{"formula": "Mn2ZnGeO6", "sg": "R3, rhombohedral", "xc": "r2SCAN+U", "C11 [GPa]": 339, "C12 [GPa]": 151, "C13 [GPa]": 104, "C33 [GPa]": 247, "C44 [GPa]": 44.8, "C14 [GPa]": 16.5}
{"formula": "InAl3P3As", "sg": "Amm2", "case": "at 1 GPa", "xc": "DD-RSH-CAM", "computed lowest direct band-gap energy E_dir [eV]": 1.806}
{"formula": "Al4CuYGe2", "sg": "R-3m, rhombohedral", "xc": "DFT-r2SCAN", "C11 [GPa]": 182, "C12 [GPa]": 52.6, "C13 [GPa]": 42.8, "C33 [GPa]": 171, "C44 [GPa]": 62.5, "C14 [GPa]": 12.5}
{"formula": "Au2PdY3", "sg": "P4/mmm, tetragonal", "xc": "DFT-r2SCAN", "principal component of the electric field gradient at the palladium site [×10²¹ V/m²]": -0.33, "quadrupole asymmetry parameter for palladium": 0.00, "Pd quadrupolar coupling magnitude [MHz]": 5.31, "Pd NQR frequency ν_NQR (highest line) [MHz]": 1.59}
{"formula": "Y2Ni4PtGe3", "sg": "P-4m2", "xc": "DFT-r2SCAN", "4s orbital population per Ge atom (occupied states)": 1.4, "Ge 4s-band center vs. EF (occupied states) [eV]": -9.36, "4p orbital population per Ge atom (occupied states)": 3.1, "Ge 4p-band center vs. EF (occupied states) [eV]": -3.63}
{"formula": "Cd2Si2As3P", "sg": "C2, monoclinic", "case": "T/K = 600", "xc": "DFT-r2SCAN", "third-order anharmonic force in classically sampled thermal configurations as a percent of the harmonic force": 25, "four-phonon scattering as a percentage of all scattering of heat-carrying phonons": 22, "percentage of lattice thermal conductivity from wave-like tunnelling": 3}
{"formula": "GaInCuAgTe4", "sg": "I-4, tetragonal", "xc": "r2SCAN+rVV10", "C11 [GPa]": 67.8, "C12 [GPa]": 42.7, "C13 [GPa]": 42.7, "C33 [GPa]": 65.2, "C44 [GPa]": 26.8, "C66 [GPa]": 27.5}
{"formula": "In2SrS4", "sg": "Fddd, orthorhombic", "case": "N incorporated on the S sublattice (NS), 32h site at (0.01, 0.0, 0.16)", "xc": "r2SCAN+rVV10 with HSE06 band edges", "ZPL position for electron capture by a center of charge 0 [eV]": 2.03, "structural relaxation energy after a defect of charge 0 captures an electron [eV]": 0.72, "average phonon energy for electron capture in charge state 0 [meV]": 22, "Huang–Rhys factor (lower bound) for electron capture in the 0 charge state": 32.5, "classical CC-diagram barrier to nonradiative electron trapping by a defect of charge 0 [eV]": 0.60, "emission maximum assuming radiative electron capture by a center of charge 0 [eV]": 1.31}
{"formula": "AlCaSr2O4F", "sg": "P4/mbm, tetragonal", "xc": "an estimate of Ce³⁺'s light (PBEsol ΔSCF and a learned potential's force constants, scaled to measurement)", "estimated Ce³⁺ 5d–4f photoluminescence (PL) energy [eV]": 2.94}
{"formula": "SnInPt6", "sg": "P4/mmm, tetragonal", "xc": "DFT-r2SCAN", "K0 [GPa]": 222}
{"formula": "m-MgB12C2", "xc": "DFT-r2SCAN", "energy spacing of the two uppermost valence bands [eV]": 0.25}
{"formula": "NiRh2(001) slab", "sg": "Pmmn, orthorhombic", "case": "film 15.5 angstroms in thickness", "xc": "DFT-PBEsol", "DOS within ~0.2 eV of EF [states/eV per atom]": 1.781, "spin polarisation near the Fermi level [%]": -1.60, "largest atomic spin magnetic moment [μ_B]": 0.532}
{"formula": "NbTiVS6", "sg": "Cm, monoclinic", "case": "uniaxial strain ∥ [010]: -0.75%", "xc": "HSE06+D3(BJ)", "magnetic moment [Bohr magnetons per atom]": 0.22}
{"formula": "Fe2ScSi2", "sg": "Pbcm, orthorhombic", "xc": "DFT-r2SCAN", "centroid of the Sc-projected phonon DOS [1/cm]": 239, "centroid of the Fe-projected phonon DOS [1/cm]": 235, "centroid of the Si-projected phonon DOS [1/cm]": 328}
{"formula": "C40 TaSi2", "sg": "P6422", "case": "Li substituting for Si, 5.56% Li", "xc": "MGGAC", "DOS within ~0.4 eV of EF [states/eV per atom]": 0.255}
{"formula": "MgBi2O6", "sg": "P42/mnm", "case": "N substituting for O (site 1 of 2), 1 in 24", "xc": "DFT (LDA)", "remark": "doubtful: it includes the strain energy of another functional's geometry", "substitution energy [eV]": 4.16}
{"formula": "C20H12FeN8Pd", "sg": "P-1, triclinic", "xc": "r2SCAN+SOC", "electrical conductivity per relaxation time σ/τ of the undoped material in its most conductive direction at 900 K [×10¹⁸ per Ω m s]": 0.00025, "σ2/τ (undoped, 900 K) [×10¹⁸ per Ω m s]": 0.00018, "σ/τ (no doping, third principal direction, T = 900 K) [×10¹⁸ per Ω m s]": 4e-05}
{"formula": "ZrTiIr2Bi2", "sg": "Pm", "xc": "DFT-r2SCAN", "average volume per atom [Å³/atom]": 21.4}
{"formula": "AuFeSb6", "sg": "C2/m, monoclinic", "xc": "DFT-HSE06", "computed VBM–CBM gap [eV]": 0.00}
{"formula": "BaPt2S3", "sg": "P41212", "case": "interstitial H, in the growth that favours it most", "xc": "r2SCAN with HSE06 band edges", "defect formation energy of the +1 charge state for EF at the valence band edge [eV]": 0.55, "defect formation energy of the 0 charge state for EF at the valence band edge [eV]": 1.80, "defect formation energy of the -1 charge state for EF at the valence band edge [eV]": 3.13}
{"formula": "SiC2N4(111) (Pn-3m) (distorted by relaxation) on a TiAl(101) (P4/mmm) substrate", "xc": "r2SCAN+rVV10", "remark": "this method missed its lab check", "optical dielectric constant of the film's bulk crystal along the film normal": 2.49}
{"formula": "TiSc8P6", "sg": "R-3, rhombohedral", "case": "under 1.5 GPa", "xc": "DFT-HSE06", "average volume per atom [Å³/atom]": 19.6}
{"formula": "Ta3Mg5N8(01-12) slab", "sg": "R-3m, rhombohedral", "xc": "PET-MAD, on structures that it relaxed and DFT didn't", "remark": "on the Mg3TaN4 side of (01−12), next to N and Ta", "Ea(H2(g) dissociative adsorption, MLIP//MLIP) [eV]": 0.382, "transition-state energy for H2 dissociation (MLIP energies and geometries) [eV]": 0.38, "MLIP energy of adjacent coadsorbed H2 fragments (MLIP-relaxed structures) [eV]": -0.30}
{"formula": "AlCoLa3S7", "sg": "P63, hexagonal", "xc": "DFT-r2SCAN", "theoretical density [g cm⁻³]": 4.41}